Task: estimate the PET-MAD-S 1.6 (machine-learned potential) result for kotulskite (PdTe) (biaxially strained by +2.4% in the (10-10) plane).
Answer: V/N 22 A^3/atom
Experimentally, unstrained PdTe (P63/mmc) has a volume of 21.17 Å³/atom (diffraction).

Task: estimate the rev-vdW-DF2 result for mullite-type Bi2Ga4O9.
Answer: B_0 92 GPa
Experimentally, it has a bulk modulus of 102 GPa (synchrotron powder XRD in diamond anvil cell).

Q: What does r²SCAN+rVV10 with HSE06 band edges give for P63/mmc BN(0001) on Pnma SnS(100)?
A: The VBO (BN − SnS) is -2.12 eV and the CBO (BN − SnS) is 2.17 eV.

Q: What does Boltzmann equation in r²SCAN, with Mg's mass set to 112.4 give for chalcopyrite MgSiAs2 (space group I-42d) (temperature: 300, mass of: Mg, mass: 112.4)?
A: The r2SCAN Boltzmann-transport lattice thermal conductivity κ_lat at 300 K, averaged over x, y and z, with the mass of one element artificially changed is 10.40 W/(m K), the maximum directional κ_L at 300 K from the r2SCAN phonon Boltzmann transport equation with one element's mass modified is 10.78 W/(m K), the smallest principal component of the lattice thermal conductivity tensor at 300 K from the Boltzmann transport equation with r²SCAN and a modified mass for one element is 9.65 W/(m K), the ratio of κ_ph along the most conductive direction to that along the least conductive at 300 K with one element assigned a different mass (Boltzmann transport, r²SCAN meta-GGA) is 1.12, the isotopically pure average lattice thermal conductivity at 300 K (r2SCAN, BTE, one element's mass changed) is 10.87 W/(m K) and the mean relative phonon linewidth at 300 K (BTE, r2SCAN, one element's mass changed) is 0.72 %.